Task: estimate the DFT (r2SCAN) result for ZrCuAl5 (P4/mmm, #123).
Answer: convex hull distance ΔE_hull 90 meV atom⁻¹, cohesive energy per atom 4.24 eV atom⁻¹, electronic DOS g(EF) 0.47 per eV per atom, band value of the electronic specific heat coefficient 7.70 mJ/(mol K²) and theoretical density 4.14 g/cm3

Task: estimate the DFT (r2SCAN) result for Fe3Co (P4/nmm).
Answer: convex hull distance ΔE_hull 55 meV atom⁻¹, cohesive energy per atom 4.76 eV atom⁻¹, electronic DOS g(EF) 0.45 per eV per atom, band value of the electronic specific heat coefficient 4.20 mJ/(mol K²) and theoretical density 8.14 g/cm3

Q: What does PBEsol+DMFT give for Ni3N (P6_322, #182)?
A: The electronic specific heat coefficient is 7.964 mJ/(mol K²).

Task: estimate the PBEsol+DMFT result for MgRh3B (Pm-3m).
Answer: electronic specific heat coefficient 9.975 mJ/(mol K²)

Q: What does DFT (r2SCAN) give for Mg5Rh4Pd (P4/mmm, #123)?
A: The convex hull distance ΔE_hull is 2 meV atom⁻¹, the cohesive energy per atom is 3.97 eV atom⁻¹, the electronic DOS g(EF) is 0.39 per eV per atom, the band value of the electronic specific heat coefficient is 9.3 mJ/(mol K²) and the theoretical density is 7.12 g/cm3.

Task: estimate the DFT (r2SCAN) result for Sr2PdPtGa4 (Amm2, #38).
Answer: convex hull distance ΔE_hull 37 meV atom⁻¹, cohesive energy per atom 3.83 eV atom⁻¹, electronic DOS g(EF) 0.44 per eV per atom, band value of the electronic specific heat coefficient 8.24 mJ/(mol K²), theoretical density 7.21 g/cm3 and formation energy E_f calculated with spin–orbit coupling (SOC) -0.729 eV atom⁻¹

Task: estimate the DFT (r2SCAN) result for pyrite-type AuSb2.
Answer: 50 K vibrational entropy 23.4 J/(mol K), 100 K vibrational entropy 58.2 J/(mol K), 200 K vibrational entropy 104.4 J/(mol K), 298 K vibrational entropy 133.2 J/(mol K), 600 K vibrational entropy 184.8 J/(mol K) and 1000 K vibrational entropy 222.9 J/(mol K)
In experiments on it, the standard entropy is 133.4 J/(mol K) (298.15 K, adiabatic calorimetry).

Task: estimate the DFT (r2SCAN) result for ZnCrO4 (Cmcm, #63).
Answer: 50 K vibrational entropy 6.6 J/(mol K), 100 K vibrational entropy 28.8 J/(mol K), 200 K vibrational entropy 76.8 J/(mol K), 298 K vibrational entropy 116.4 J/(mol K), 600 K vibrational entropy 202.8 J/(mol K) and 1000 K vibrational entropy 274.2 J/(mol K)